First-principles data

When Na2ScO6I(11-20) (No. 148) (slab thickness = 5.5 Å) is calculated with HISS, the calculated smallest direct gap is 3.708 eV.
We ran r2SCAN+rVV10 on BiTeAt (No. 156) and found that its distance to the next valence band is 0.48 eV.
When ruthenium aluminide (110)/LaNi2(110) is calculated with r2SCAN+rVV10, the work of separation is 3.66 J/m², the shortest distance across is 2.35 Å and the contact potential is 2.10 eV.
We ran DFT (r2SCAN) on BaLa2Sc2O7 (barium lanthanum scandium oxide) (No. 136) (remark: without LO-TO splitting) and found that its highest zone-center phonon is 706 cm-1.
When Sc2Si4O11 (No. 2) is calculated with rVV10, the shear modulus (Hill average) is 29.27 GPa, the Young's modulus (Hill average) is 76.45 GPa and the Poisson's ratio (Hill average) is 0.306.
We ran DFT (r2SCAN) on LiGaSi (lithium gallium silicide) (No. 216) (at 600 kelvin) and found that its lattice thermal conductivity is 4.8 W/(m K), its isotopically pure lattice thermal conductivity is 4.9 W/(m K), its lattice thermal conductivity in 100 nm grains is 3.4 W/(m K), its lattice thermal diffusivity is 2.0 mm²/s, its isochoric heat capacity is 2.42 MJ/(m³ K) and its heat capacity weighted anharmonic linewidth percent of frequency is 3.5.
We ran DFT (r2SCAN) on Tl2PaSbO6 (No. 225) and found that its energy above hull is 32 meV/atom, its cohesive energy is 5.15 eV/atom, its density is 9.61 g/cm³ and its formation energy with spin-orbit coupling is -2.111 eV/atom.
We ran DFT (r2SCAN) on Ca2RhIrGe4 (calcium rhodium iridium germanide) (No. 38) and found that its reflectance (450 nm) is 40 %, its reflectance (550 nm) is 43 %, its reflectance (633 nm) is 46 % and its reflectance (650 nm) is 47 %.
We ran DFT (r2SCAN) on intermetallic LaPdAu2 (No. 59) and found that its electrons per atom (filled shells, La 5d) is 2.3, its band centre from the Fermi level (filled shells, La 5d) is -3.00 eV, its electrons per atom (filled shells, La 4f) is 0.2, its band centre from the Fermi level (filled shells, La 4f) is -2.93 eV, its electrons per atom (filled shells, Pd 4d) is 9.3 and its band centre from the Fermi level (filled shells, Pd 4d) is -2.76 eV.
When amorphous C-B-H (33 at.% B and 25 at.% H, balance C, 2.004 g/cm3) is calculated with r2SCAN+rVV10 (remark: a learned potential made the glass), the Young's modulus is 186.977 GPa, the mean coordination is 3.913, the mean bond length is 1.604 Å, the formation energy is 0.226 eV/atom and the pressure is 2.798 GPa.
We ran DFT (r2SCAN) on YbRh3B2 (P6/mmm) and found that its volume is 13 Å³/atom.
When SrCa5O6 (strontium calcium oxide) (No. 12) is calculated with r2SCAN+rVV10, the bulk modulus is 115 GPa.
We ran r2SCAN+U on Na2Cu3(SeO3)4·4H2O (No. 14) and found that its magnetic moment is 0.0 μB/atom.
When Cs2BeSiS4 (Fddd) is calculated with r2SCAN+SOC, the valence spin splitting is 0.00 meV, the valence spin splitting coefficient α is 0.00 eV Å, the conduction spin splitting is 0.00 meV and the conduction spin splitting coefficient α is 0.00 eV Å.
We ran rigid-ion Morse (force field) on 2H-ScCuO2 (+0.75% [0001] uniaxial strain) and found that its volume is 13 Å³/atom. Experimentally, unstrained ScCuO2 (P63/mmc) has a volume of 12.77 Å³/atom (100 K, diffraction).
We ran r2SCAN+rVV10 on BaBi2Se4 (barium bismuth selenide) (No. 166) and found that its hole mass (harmonic mean over directions) is 0.454 m_e.
We ran r2SCAN shifted to the HSE06 gap on Cu2BeSnSe4 (copper beryllium tin selenide) (No. 82) and found that its calculated onset above band gap is 0.03 eV, its onset of direct absorption at 10 per μm is 1.93 eV, its direct absorption at 589 nm is 24 per μm and its efficiency of an ideal solar cell 0.5 μm thick by direct absorption is 31.9 %.
When conduction electrons in BaYAuSe3 (barium yttrium gold selenide) (No. 63) is calculated with HSE06+SOC, the Seebeck coefficient at 900 K (doping 1e+18 per cm³) is -640 μV/K, the Seebeck coefficient at 900 K (doping 1e+19 per cm³) is -442 μV/K, the Seebeck coefficient at 900 K (doping 1e+20 per cm³) is -250 μV/K and the Seebeck coefficient at 900 K (doping 1e+21 per cm³) is -89 μV/K.
We ran DFT (r2SCAN) on amorphous Zn0.39Sn0.37In0.24O1.49 (remark: a learned potential made the glass) and found that its static dielectric constant is 16.478.
When AgCo5S8 (silver cobalt sulfide) (No. 216) is calculated with DFT (r2SCAN) (remark: metallic, and in good metals electrons carry most of the heat), the bulk over shear modulus is 2.52, the longitudinal sound speed is 5.82 km/s, the transverse sound speed is 2.97 km/s, the mean sound speed is 3.32 km/s, the Debye temperature is 395 K and the minimum lattice thermal conductivity is 1.0 W/(m K).
When Cs4BaCa3F12 (cesium barium calcium fluoride) (No. 229) is calculated with r2SCAN+SOC, the r2SCAN gap with the coupling is 7.38 eV.
We ran DFT (r2SCAN) on intermetallic CaMgIr2Ga2 (No. 164) and found that its resistivity times mean free path along worst axis is 50.9 ×10⁻¹⁶ Ω m².
We ran hybrid DFT (HSE06) on the fluorine–titanium complex (F_O–Ti_Zr) in baddeleyite (zirconium oxide) and found that its transition level above valence band (+1/0) is 3.39 eV, its transition level below conduction band (+1/0) is 1.82 eV, its transition level above valence band (0/-1) is 4.80 eV and its transition level below conduction band (0/-1) is 0.40 eV.
We ran hybrid DFT (HSE06) on Ti3GeO8 (No. 21) and found that its magnetic moment is 0.0 μB/atom.